Q: What does PBEsol, at 300 K with vibrations give for Hg3 Tl1 (Pm$\bar{3}$m)?
A: The PBEsol volume at 300 K including vibrational effects is 26.18 Å³/atom.
Experiment gives it a volume of 24.72 Å³/atom (diffraction).

Task: estimate the PBEsol, at 300 K with vibrations result for C2 Zr3 (C2/c).
Answer: PBEsol volume at 300 K including vibrational effects 15.41 Å³/atom

Task: estimate the PBEsol, at 300 K with vibrations result for Lu2 O6 Zn1 Zr1 (Cmc2$_1$).
Answer: PBEsol volume at 300 K including vibrational effects 12.02 Å³/atom

Q: What does PBEsol, at 300 K with vibrations give for Ba1 Bi6 Nd1 (Fm$\bar{3}$m)?
A: The PBEsol volume at 300 K including vibrational effects is 31.62 Å³/atom.

Q: What does PBEsol, at 300 K with vibrations give for La3 Po4 (I$\bar{4}$3d)?
A: The PBEsol volume at 300 K including vibrational effects is 33.84 Å³/atom.

Q: What does PBEsol, at 300 K with vibrations give for aluminum phosphide (AlP) (P4$_2$/mnm)?
A: The PBEsol volume at 300 K including vibrational effects is 21.55 Å³/atom.

Task: estimate the PBEsol, at 300 K with vibrations result for B2 Ge1 Ir5 Zn2 (P4/mbm).
Answer: PBEsol volume at 300 K including vibrational effects 12.69 Å³/atom

Q: What does PBEsol, at 300 K with vibrations give for Ba2 Bi3 (Immm)?
A: The PBEsol volume at 300 K including vibrational effects is 38.18 Å³/atom.
As measured, it has a volume of 38.43 Å³/atom (293 K, diffraction).